Simulation summary

pyrite-type nickel diphosphide (NiP2) | PET-OMAD-S (machine-learned potential) | lowest optical phonon frequency at Γ (imaginary shown as negative) 147.8 cm-1 | mean coefficient of linear thermal expansion at room temperature 8.622 ppm/°C | average Grüneisen parameter at room temperature 1.576 | constant-pressure heat capacity at room temperature 63.51 J/(mol K) | third-law entropy at 298.15 K 59.94 J/(mol K); vs experiment: heat capacity 66.96 J/(mol K) (cubic pyrite type, ceramic, 303.64 K, calorimetry with 4He cooling); NiP2 (C2/c): standard entropy 73.3 J/(mol K) (298 K)
orthorhombic AlGaInSb₃ (space group Imm2) | GGA-PBEsol | lowest optical phonon frequency at Γ (imaginary shown as negative) 41.82 cm-1 | mean coefficient of linear thermal expansion at room temperature 4.310 ppm/°C | average Grüneisen parameter at room temperature 0.499 | constant-pressure heat capacity at room temperature 141.90 J/(mol K) | third-law entropy at 298.15 K 235.44 J/(mol K)
tetragonal silver gallium telluride (AgGaTe2) (space group I-42d) | PET-OMAD-S (machine-learned potential) | lowest optical phonon frequency at Γ (imaginary shown as negative) 32.06 cm-1 | mean coefficient of linear thermal expansion at room temperature 9.081 ppm/°C | average Grüneisen parameter at room temperature 0.937 | constant-pressure heat capacity at room temperature 97.32 J/(mol K) | third-law entropy at 298.15 K 177.88 J/(mol K); vs experiment: linear thermal expansion coefficient 4.2 10⁻⁶/K, standard entropy 186.8 J/(mol K) (298 K, EMF)
hexagonal osmium (Os) (space group P6₃/mmc) | PET-OMAD-S (machine-learned potential) | lowest optical phonon frequency at Γ (imaginary shown as negative) 168.2 cm-1 | mean coefficient of linear thermal expansion at room temperature 3.755 ppm/°C | in-plane (⊥ c) coefficient of linear thermal expansion at room temperature 2.689 ppm/°C | linear thermal expansion coefficient parallel to the c axis at room temperature 5.886 ppm/°C | average Grüneisen parameter at room temperature 1.534 | constant-pressure heat capacity at room temperature 23.66 J/(mol K); vs experiment: linear thermal expansion coefficient 5.1 10⁻⁶/K (298 K), linear thermal expansion coefficient 4.9 10⁻⁶/K (hcp, in the basal plane), linear thermal expansion coefficient 5.75 10⁻⁶/K (hexagonal, along c, 298 K), Grüneisen parameter 2 (close-packed), heat capacity 24.8 J/(mol K) (273 to 373 K, mean over 0 to 100 C)